{"formula": "Ca2RuIrSi2", "sg": "P-4m2", "xc": "r2SCAN", "volume per atom [Å³ per atom]": 20}
{"formula": "Ti10CoAs5", "sg": "No. 97", "xc": "r2SCAN", "volume per atom [Å³ per atom]": 15}
{"formula": "Ba2InSi3", "sg": "No. 8", "xc": "HSEsol", "volume per atom [Å³ per atom]": 27}
{"formula": "Hf2FePd9", "sg": "No. 123", "xc": "r2SCAN", "volume per atom [Å³ per atom]": 15}
{"formula": "In4Ga5Bi", "sg": "No. 59", "xc": "r2SCAN", "volume per atom [Å³ per atom]": 24}
{"formula": "MnFeNi8", "sg": "No. 83", "xc": "r2SCAN", "volume per atom [Å³ per atom]": 11}
{"formula": "TiNbAl4", "sg": "No. 216", "xc": "PBEsol", "volume per atom [Å³ per atom]": 16}
{"formula": "Ti3Zn2Cd", "sg": "Cmmm", "xc": "PBEsol", "volume per atom [Å³ per atom]": 16}
{"formula": "lanthanum disilicate", "sg": "No. 1", "lab value": "La2Si2O7 (P-1): volume 13.17 Å³/atom (diffraction)", "xc": "r2SCAN", "volume per atom [Å³ per atom]": 13}
{"formula": "GaAlP2", "sg": "No. 115", "case": "+0.5% biaxial strain in the (001) plane", "xc": "TPSS", "volume per atom [Å³ per atom]": 21}
{"formula": "Ni2CuIn6", "sg": "No. 139", "xc": "r2SCAN", "volume per atom [Å³ per atom]": 20}
{"formula": "Rb3TaTe4", "sg": "No. 217", "xc": "PBEsol", "volume per atom [Å³ per atom]": 41}
{"formula": "ZrPdCuSn", "sg": "No. 216", "xc": "TM", "volume per atom [Å³ per atom]": 17}
{"formula": "MgAuIn", "sg": "No. 216", "xc": "PBEsol", "volume per atom [Å³ per atom]": 22}
{"formula": "Zr2Ir3Cd2", "sg": "No. 166", "xc": "PET-OMat-S (machine-learned potential)", "volume per atom [Å³ per atom]": 19}
{"formula": "BiAlHf2Ti4O16", "sg": "P2/c", "xc": "r2SCAN+rVV10", "volume per atom [Å³ per atom]": 11}
{"formula": "La3VO6", "sg": "No. 36", "xc": "r2SCAN+U", "volume per atom [Å³ per atom]": 16}
{"formula": "Ce2AgAuGe2", "sg": "P3m1", "xc": "MACE-MPA-0 (machine-learned potential)", "volume per atom [Å³ per atom]": 23}
{"formula": "Mn0.5Zn0.5Pd", "sg": "No. 123", "case": "random solid solution", "xc": "r2SCAN", "volume per atom [Å³ per atom]": 14}
{"formula": "Pd6Cu2Ge", "sg": "No. 12", "xc": "r2SCAN", "volume per atom [Å³ per atom]": 14}
{"formula": "Ba2OTe", "sg": "No. 129", "lab value": "volume 31.49 Å³/atom (200 K, diffraction)", "xc": "r2SCAN+rVV10", "volume per atom [Å³ per atom]": 32}
{"formula": "NaCa2C6S2", "sg": "P21/m", "xc": "r2SCAN", "volume per atom [Å³ per atom]": 15}
{"formula": "BaSr2ZrSn2O9", "sg": "No. 156", "xc": "HSE06", "volume per atom [Å³ per atom]": 14}
{"formula": "ZnMnGa4S8", "sg": "P-4", "xc": "r2SCAN", "volume per atom [Å³ per atom]": 21}
{"formula": "CuAlSSe", "sg": "I212121", "xc": "PBEsol+U", "volume per atom [Å³ per atom]": 20}
{"formula": "Cu3Au-type PtCu3", "xc": "r2SCAN-L", "volume per atom [Å³ per atom]": 13}
{"formula": "Cs6Au2I2Br", "sg": "No. 12", "xc": "r2SCAN+rVV10", "volume per atom [Å³ per atom]": 55}
{"formula": "Y3N2", "sg": "No. 166", "xc": "HISS", "volume per atom [Å³ per atom]": 18}
{"formula": "Au3Mg", "sg": "No. 139", "lab value": "Au3Mg (Cmcm): volume 16.92 Å³/atom (diffraction)", "xc": "LDA", "volume per atom [Å³ per atom]": 17}
{"formula": "Cu2AuPS4", "sg": "No. 121", "xc": "r2SCAN", "volume per atom [Å³ per atom]": 18}
{"formula": "Hf2Mo3Si", "sg": "No. 194", "xc": "r2SCAN", "volume per atom [Å³ per atom]": 17}
{"formula": "K2VO(P2O7)", "sg": "P4bm", "lab value": "volume 14.28 Å³/atom (diffraction)", "xc": "r2SCAN+U", "volume per atom [Å³ per atom]": 14}